First-principles data

At the PBEsol level, SnAl₃Li₂ (P4/mmm, #123) shows a ρph(300 K) along the most conductive axis of 6.76 μΩ cm, a resistivity anisotropy ρ_max/ρ_min of 4.27, a ρph(77 K) from Ziman's resistivity formula of 1.31 μΩ cm, a phonon-limited (1/ρ)(dρ/dT) at T = 300 K of 0.371 % per K, a Drude relaxation time at 300 K of 8.3 fs and a plasma frequency (PBEsol) of 8.07 eV.
At the LDA level, SnSi7 (I-42m) (on the lattice of GeSi7) shows a computed electronic band gap of 0.2 eV.
According to r2SCAN, GaRh₃La₂ (R3̄m, #166) has an average volume per atom of 19 Å3/atom.
According to VASP (LAK), GaInP₂/Ge with a cation-terminated interface and Ga–Sn pairs at +1% strain (remark: positive if it keeps its carrier in the second material) has a valence-band offset ΔEv of 1.38 eV and a conduction band edge discontinuity at the interface of -0.114 eV.
At the PET-OMat-S (machine-learned potential) level, a neutral native Ru interstitial (Ruᵢ) in RuBr₃ (P6₃/mcm, #193) ((0001) biaxial strain ε = +1.2%, 24-atom cell, Br-rich limit) (remark: doubtful: it includes the strain energy of another functional's geometry) shows a defect formation energy of 3.9 eV.
According to r2SCAN, In2GaAs2Sb (I-4m2) has an enthalpy of formation of -0.3 eV per atom.
At the PBEsol level, BaCl2 (Fm-3m) (on the lattice of SrCl2) shows a mean nearest-neighbor separation of 2.990 Å and an average nearest-neighbor distance at the 8-coordinate Ba site of 2.990 Å.
According to PBE, InAlP2 (P-4m2) has a computed smallest direct gap of 1.444 eV. Experiment gives Al0.5In0.5P (alloy, F-43m) a smallest direct gap of 2.69 eV (film, 5 K).
At the r2SCAN+rVV10 level, NiCl₃ (P1̄, #2) shows a magnetic moment per atom of 0.0 Bohr magnetons per atom.
According to r2SCAN+U fit to orders, Monte Carlo, KVCl2F2 (P4/mbm) has a T_N (fit to magnetic configurations) of 8 K.
At the r2SCAN level, Ti2Ni2GeSi (Pmc21) shows a density ρ of 6.51 g/cm³, an energy relative to the most stable decomposition products of 23 meV/atom, a cohesion energy of 5.32 eV per atom and a D(EF) of 0.12 per eV per atom.
At the r2SCAN level, L10 GaTi (P4/mmm, #123) shows a planar-surface αs of 47 %, a −ε1/ε2 at 555 nm of 0.00, a R(555 nm) of 47 %, a daylight transmittance at a film thickness of 10 nm of 27 %, a ΔR between polarizations at 555 nm of 0 points and a second-largest principal plasma energy ħω_p as a fraction of the largest of 1.
According to PBEsol, NbVRuC (P-6m2) (remark: without LO-TO splitting) has an ω_max(Γ) of 674 cm-1.
At the r2SCAN level, Gd₂Li₂KAs₃ (P6̄m2, #187) shows a bulk modulus of 43 GPa.
According to r2SCAN, Cs2CoMn2S4 (I-42d) has a density ρ of 3.98 g/cm³, an energy relative to the most stable decomposition products of 15 meV/atom and a cohesion energy of 3.86 eV per atom.
According to r2SCAN+rVV10, AuAgSe₃ (C2/c, #15) (NSP calculation) has a computed electronic band gap of 0.8 eV.
At the HSEsol level, AlGaCdS₄ (I4̄, #82) shows a computed electronic band gap of 3.1 eV.
According to PBEsol, B₂NP (P3m1, #156) (remark: doubtful: the gap is so narrow that the bands may be inverted) has a direction-averaged hole mass mh (harmonic mean) of 0.316 m_e.
At the PBEsol with the coupling to phonons level, LuZrGe (P4/nmm) shows an electronic specific heat coefficient γ of 7.08 mJ/(mol K²).
At the r2SCAN+rVV10 level, rocksalt ScS shows a density ρ of 3.65 g/cm³, an energy relative to the most stable decomposition products of 13 meV/atom, a cohesion energy of 5.78 eV per atom and a D(EF) of 0.51 per eV per atom. In the lab, it shows a density of 3.59 g/cm³ (pycnometry).
According to LDA, cubic AlP has a static relative permittivity of 10. Experiment gives AlP (F-43m) a static permittivity of 9.83.
According to HSE06, MgRa₂F₆ (Fm3̄m, #225) has a computed min. direct gap of 8.99 eV.
At the r2SCAN+U fit to orders, Monte Carlo level, pyrochlore V₂Lu₂O₇ (transition: Curie) shows a TC (energy-mapping method) of 60 K. As measured, V2Lu2O7 (Fd-3m) has a Curie temperature of 73 K (pyrochlore).
At the GW (G0W0 from r2SCAN) level, InSBr (P2₁/m, #11) shows a computed electronic band gap of 3.3 eV.
According to r2SCAN+U, CsPdVF6 (Imma) has a max. atomic moment of 1.47 μB, a magnetisation μ0M of 0.00 T and a lowest energy among non-FM spin configurations, referenced to FM of -63.1 meV per magnetic atom.
According to PET-OMat-S (machine-learned potential), MoTiC (P3m1, #156) (remark: doubtful: the cell is unstable against strain in DFT) has a Hill-averaged shear modulus GH of 87.71 GPa, a Hill-averaged Young's modulus of 231.0 GPa, a c11 of 396.7 GPa, a c12 of 121.3 GPa, a c13 of 121.9 GPa and a c33 of 368.2 GPa.
At the PET-OMAD, quasi-harmonic to first order (on a structure that the potential relaxed and DFT didn't) level, Al₂GaCoO₆ (R3, #146) shows an average linear thermal expansion coefficient at 300 K (machine-learning potential) of 6.2 ppm/K, a MLIP-predicted mean CLTE, 300 K to 1000 K of 8.2 ppm/K, a mean Grüneisen constant at 300 K using a machine-learned force field of 1.32, an a-axis CTE at 300 K (MLIP) of 5.4 ppm/K, a b-axis CTE at 300 K (ML potential) of 5.4 ppm/K and a thermal expansion coefficient along the c axis at 300 K from a machine-learned potential of 7.8 ppm/K.
According to HSE06, VIrO₄ (P4̄2₁m, #113) has a computed electronic band gap of 0.0 eV.
According to r2SCAN, rocksalt LaS (Fm3̄m, #225) (under biaxial strain of -2.4% in the (001) plane) has a lowest Γ-point phonon frequency excluding acoustic modes (imaginary reported as negative) of 251.3 cm-1, a basal-plane resistivity due to electron-phonon scattering at 300 K of 14.63 μΩ cm, a phonon-limited resistivity along the c axis at 300 K of 18.20 μΩ cm, an e-ph coupling constant of 0.418 and an electron MFP at 300 K of 7.420 nm. Measurements on unstrained LaS (NaCl type, Fm-3m) find a resistivity of 30 μΩ cm.
At the optB88-vdW level, half-Heusler PdTiGe shows a bulk modulus of 131 GPa.
At the r2SCAN, of the electrons alone, at long wavelengths level, Ra₂LiNaF₆ (Fm3̄m, #225) shows a birefringence of 0.000 and a refractive index of 1.583.
At the r2SCAN level, BaAg₂Se₂ (I4/mmm, #139) shows an enthalpy of formation of -1.0 eV per atom.